Computed values

Ca<sub>2</sub>SnO<sub>4</sub> (Pbam), (011) slab by r2SCAN => surface energy 1.38 J/m2
amorphous Zn67Ge28Al5 oxide by r2SCAN+rVV10 (remark: a learned potential made the glass) => electronic contribution to the dielectric constant 3.63, relative permittivity ε<sub>r</sub> (static) 11.2
SnTa<sub>2</sub>O<sub>6</sub> (C2/c) by the RPA on formation and cohesion (on r2SCAN's orbitals) => RPA atomization energy per atom 6.49 eV atom⁻¹
LiTlMoF6 (C2) by r2SCAN+U => energy above the convex hull 24 meV per atom, density ρ 4.69 g cm⁻³, ΔH<sub>f</sub> (incl. SOC) -2.674 eV atom⁻¹
SeS (C2) by r2SCAN+rVV10 => bulk-to-shear modulus ratio 1.70, longitudinal acoustic velocity 2.39 km/s, transverse sound velocity 1.37 km/s, Debye sound velocity v<sub>D</sub> 1.52 km/s, Debye temperature θ<sub>D</sub> 151 K, κ<sub>L</sub>,min 0.32 W m⁻¹ K⁻¹
IrCuIn<sub>4</sub> (P4/mmm) by PET-OMAD-S (machine-learned potential) => formation energy -0.08 eV atom⁻¹
Zr<sub>3</sub>PdPt<sub>2</sub>ZnAl<sub>2</sub> (Amm2) by r2SCAN => C44 68.4 GPa, C55 89.9 GPa, C66 87.5 GPa
Ba<sub>4</sub>Zn<sub>3</sub>In (I4/mmm) by r2SCAN => incompressibility 23 GPa
Sr<sub>3</sub>SnS<sub>4</sub> (Pmm2) by r2SCAN+rVV10 => energy above the convex hull 28 meV per atom, energy of cohesion 4.67 eV atom⁻¹, density ρ 3.96 g cm⁻³, ΔH<sub>f</sub> (incl. SOC) -1.970 eV atom⁻¹
ilmenite-type KSbO<sub>3</sub> by rev-vdW-DF2 => calculated E<sub>gap</sub> 2.72 eV
PaBN (Cmcm) by r2SCAN => calculated E<sub>gap</sub> 0.00 eV
Ca2RhIrZn (Imm2) by r2SCAN => net spin moment 0.11 μ_B/atom
Rb(H<sub>2</sub>SeO<sub>3</sub>)(HSeO<sub>3</sub>) (P2<sub>1</sub>2<sub>1</sub>2<sub>1</sub>) by r2SCAN => electron effective mass 8.80 m₀
melt-quenched amorphous Zr<sub>0.69</sub>Y<sub>0.31</sub>O<sub>1.845</sub> by r2SCAN+rVV10 (remark: a learned potential made the glass) => average Born effective charge of O -2.54 e, average Born effective charge of Y 3.92 e, average Born effective charge of Zr 5.02 e
AgCrSe<sub>2</sub> (R3m) by GW (G0W0 from r2SCAN) => calculated E<sub>g</sub>^dir 1.79 eV, calculated band gap with SOC 1.27 eV, Z factor at the valence band edge 0.76, QP weight at the CBM 0.70 [measured: band gap 0.5 eV (ordered layered phase, single crystal, optical conductivity from reflectivity); AgCrSe2 (R3m): smallest direct gap 0.84 eV (film, 100 nm, optical absorption edge)]
NbRu<sub>6</sub>Ga<sub>5</sub> (Cmmm) by r2SCAN => shear modulus μ 106 GPa, modulus of elasticity 277 GPa, lateral contraction ratio ν 0.30, density ρ 10.5 g cm⁻³, bulk modulus B 234 GPa, elastic anisotropy (universal index) 0.05
Zr3Cu4Si4 (Immm) by r2SCAN => rms displacement of Zr along the a axis at 298 K 0.062 angstrom, b-axis RMS displacement of Zr at 298 K 0.080 angstrom, rms vibrational amplitude of zirconium in the c direction at 298 K 0.061 angstrom, rms displacement of Cu along the a axis at 298 K 0.090 angstrom, b-axis RMS displacement of Cu at 298 K 0.073 angstrom, rms vibrational amplitude of copper in the c direction at 298 K 0.092 angstrom
Ce<sub>2</sub>OSe<sub>2</sub> (Ibam) by r2SCAN => magnetic moment at the Ce site 0.93 μB, magnetic moment at the O site -0.03 μB
KAg<sub>2</sub>BiCl<sub>6</sub> (R-3) by PBEsol => mean high-frequency relative permittivity 3.376, n<sub>∞</sub> (orientational average) 1.837, linear birefringence (e-ray index minus o-ray index) -0.319
Tl2In3P3S3 (Pm) by PBEsol+D3(BJ) (remark: doubtful: it includes the strain energy of another functional's geometry) => formation energy -0.17 eV atom⁻¹
TaON (C2/m), Co on Ta's site, site 4i at 0.19 0 0.8 by r2SCAN with HSE06 band edges => (-2/-1) thermodynamic transition level above the valence band edge 1.52 eV, (-2/-1) thermodynamic transition level below the conduction band edge 1.85 eV, (-3/-2) thermodynamic transition level above the valence band edge 2.04 eV, (-3/-2) thermodynamic transition level below the conduction band edge 1.34 eV, (-4/-3) thermodynamic transition level above the valence band edge 3.30 eV, (-4/-3) thermodynamic transition level below the conduction band edge 0.08 eV
L12 HfAl<sub>3</sub> by r2SCAN => mean formation energy of a set of vacancies 0.65 eV
Ba2LaNb5O15 (P4/mbm) by PBEsol+DMFT at 600 K, paramagnetic => DMFT mass enhancement 1.15, Sommerfeld coefficient γ per formula unit from DMFT 13.2 mJ/(mol K²), largest DMFT instantaneous on-site magnetic moment (z component) 1.40 μB, largest long-time local moment (z component, paramagnetic DMFT) 0.12 μB, paramagnetic DMFT band gap 0.0 eV
Sc<sub>6</sub>Ag<sub>3</sub>Zn (P2<sub>1</sub>/m) by r2SCAN => Bader volume averaged over Sc sites 13.6 Å^3, Bader volume averaged over Ag sites 31.1 Å^3, Bader volume averaged over Zn sites 30.0 Å^3
Ni<sub>4</sub>Rh<sub>4</sub>Cu (I4/mmm) by r2SCAN => bare intraband plasma frequency ħω_p 4.70 eV, minimum unscreened plasma energy over polarizations 4.55 eV, plasmonic FOM (−Re ε/Im ε) at 633 nm 0.65, solar absorptivity of the opaque material 27 %, luminous transmittance T<sub>lum</sub> for a 10 nm thin film 15 %, width of the energy range where the principal components of Re ε differ in sign 0.00 eV
ZrTe (P-6m2) by r2SCAN (remark: may be too low, without LO-TO splitting) => maximum phonon frequency 216 1/cm
zircon-type YAsO<sub>4</sub>, Mg replacing Y (MgY) by DD-RSH-CAM (remark: further charges may be stable) => acceptor ionization energy (-1/0) 2.46 eV, (-1/0) thermodynamic transition level below the conduction band edge 5.69 eV
I4/mmm ZrAl3(001) on F-43m BN(100) by r2SCAN+rVV10 (remark: this method failed a lab check: work of separation) => work of interfacial separation 3.31 J/m2
amorphous Si67N23H10 at 2.348 g/cm³ by r2SCAN+rVV10 (remark: a learned potential made the glass; this method failed its lab check; its conductivities tend to be low) => Allen-Feldman thermal conductivity at 600 K 0.815 W m⁻¹ K⁻¹
NiMn (R-3m) by PBEsol => net spin moment 0.14 μ_B/atom
CaMgSb<sub>2</sub> (Pmmn) by r2SCAN => lattice parameter a 4.407 angstrom, unit-cell edge length b 4.410 angstrom, unit-cell parameter c 11.45 angstrom, density ρ 4.596 g cm⁻³, ⟨d<sub>NN</sub>⟩ 3.043 angstrom, separation of the closest pair of atoms 2.869 angstrom
Ag<sub>2</sub>ZnGeSe<sub>2</sub>Te<sub>2</sub> (C2) by SevenNet-0 (machine-learned potential) => frequency of the lowest Γ-point optical mode (negative values denote imaginary frequencies) 27.75 1/cm